We ran r2SCAN meta-GGA on Si0.8Mg0.2O0.919N0.587 glass (remark: a learned potential made the glass) and found that its ΔE_form is -2.104 eV per atom.

When InFe4Nb (space group F-43m, cubic) is calculated with r2SCAN meta-GGA, the mean Bader atomic volume of niobium is 15.4 Å^3, the mean Bader atomic volume of iron is 12.8 Å^3 and the mean Bader atomic volume of indium is 17.0 Å^3.

When NaErTi2O6 (space group Pmn21) is calculated with r²SCANh, the density ρ is 5.90 g/cm³ and the energy relative to competing phases is -3 meV atom⁻¹.

We ran HSE06 hybrid DFT on Bi2O2IBr (space group P4mm, tetragonal) and found that its calculated E_g is 2.31 eV. Experiment gives Bi2O2IBr (alloy, P4/nmm) a band gap of 1.86 eV (optical absorption edge).

We ran r²SCAN+U on SrLaCoO4 (space group I4mm) (remark: signs depend on the cell's orientation) and found that its piezoelectric polarisation per unit strain, e15 is 0.16 C/m², its piezoelectric polarisation per unit strain, e31 is 0.31 C/m² and its piezoelectric polarisation per unit strain, e33 is -1.07 C/m².

We ran GW (G₀W₀@HSE06) on BaPbAl4Se4Te4 (space group C222) and found that its strong-absorption edge at α = 10 × 10⁴ cm⁻¹ is 3.388 eV, its R(589 nm) is 21.51 %, its n at 589 nm is 2.730, its absorption index k at 589 nm is 0.000, its n at 193 nm is 2.168 and its absorption index k at 193 nm is 2.038.

When Ru7C (space group P-6m2) is calculated with r2SCAN meta-GGA, the E_f is 0.20 eV per atom.

We ran r2SCAN meta-GGA on rock-salt HoSe (space group Fm-3m, cubic) and found that its 5d-projected electron count per Ho site in the occupied bands is 2.3, its 4p-projected electron count per Se site in the occupied bands is 4.5 and its E_F-referenced center of mass of the occupied Se 4p partial DOS is -5.46 eV.

When Ti2Pd on top of Si(111) is calculated with r2SCAN meta-GGA, the interfacial energy is 0.05 J/m^2.

We ran r²SCAN+rVV10 on MoV2Te5Se (space group Cm, monoclinic) and found that its single-layer thickness (outermost atoms, center to center) is 3.63 Å, its bulk interlayer spacing is 6.87 Å and its nearest atom-pair distance across the interlayer gap is 3.88 Å.

When Ta4BC (space group P4/mbm, tetragonal) is calculated with HSE06 hybrid DFT, the calculated E_g is 0.00 eV.

We ran rev-vdW-DF2 on Sb2S2Te (space group R-3m, rhombohedral) (-1.5% biaxial strain in the (0001) plane) and found that its average volume per atom is 26.5 Å3/atom.

When the Li_{i} defect in monteponite (CdO) (in the growth that favours it most) is calculated with r²SCAN with HSE06 band edges, the defect formation energy at mid-gap is 0.18 eV.

When Ni2La3Ge2 (space group Pbcm, orthorhombic) (gap: HSE06, wavelength: 365, period: 100, width: 30, height: 150) is calculated with Meep, on PBEsol, the wire-grid PER at 365 nm is 28.8 dB and the wire-grid transmittance T at λ = 365 nm is 66 %.

We ran DFT (PBEsol) on NbGeAs (space group P4/nmm) and found that its average volume per atom is 16.6 Å3/atom.

When Nb2SiC (space group P63/mmc, hexagonal) is calculated with r2SCAN meta-GGA, the V_zz at the Nb nucleus is 0.19 ×10²¹ V/m², the Nb quadrupolar asymmetry parameter η_Q is 0.00, the magnitude of e²qQ/h at the Nb site is 1.43 MHz, the highest nuclear quadrupole resonance frequency of niobium is 0.239 MHz, the V_zz at the Si nucleus is -5.18 ×10²¹ V/m² and the Si quadrupolar asymmetry parameter η_Q is 0.00.

When MgYSi2 (space group I41/amd, tetragonal) is calculated with r2SCAN meta-GGA, the 4d-projected electron count per Y site in the occupied bands is 2.3, the E_F-referenced center of mass of the occupied Y 4d partial DOS is -2.70 eV, the 3p-projected electron count per Si site in the occupied bands is 3.3 and the E_F-referenced center of mass of the occupied Si 3p partial DOS is -3.81 eV.

We ran DFT (PBEsol) on Al3GaSb3As (space group Pmm2, orthorhombic) and found that its frequency of the lowest Γ-point optical mode (negative values denote imaginary frequencies) is 56.64 cm^-1.

When the Na(110)–Ta-terminated Ta2N(0001) interface is calculated with r²SCAN+rVV10, the interfacial work of separation is 1.63 J/m^2, the interfacial work of adhesion (bounded above by 2γ of the metal) is 0.526 J/m^2, the contact angle is 0 degrees and the separation between the metal and substrate slabs is 2.82 Å.

We ran r2SCAN meta-GGA on Sn4AlMg5 (space group P4/mmm, tetragonal) and found that its average volume per atom is 22.5 Å3/atom.

When Ba2YbB2O6Cl (space group P21/m, monoclinic) is calculated with r2SCAN meta-GGA, the total magnetic moment per atom is 0.08 μB per atom.

We ran r²SCAN+D4 on C8H2F4S4 (space group C2/m) (at 4.5 GPa) and found that its average electron effective mass is 1.84 m_e.

We ran r2SCAN meta-GGA on Y4CPSe2 (space group P2/m, monoclinic) and found that its imaginary dielectric function ε_2 (interband only) at 3 eV is 5.0 and its imaginary dielectric function ε_2 (interband only) at 5 eV is 8.0.

When In3Ba7O2 (space group Cmmm, orthorhombic) is calculated with r2SCAN meta-GGA, the density ρ is 5.52 g/cm³, the energy relative to competing phases is 8 meV atom⁻¹, the atomisation energy per atom is 3.52 eV per atom and the electronic density of states at the Fermi level N(E_F) is 0.54 per eV per atom.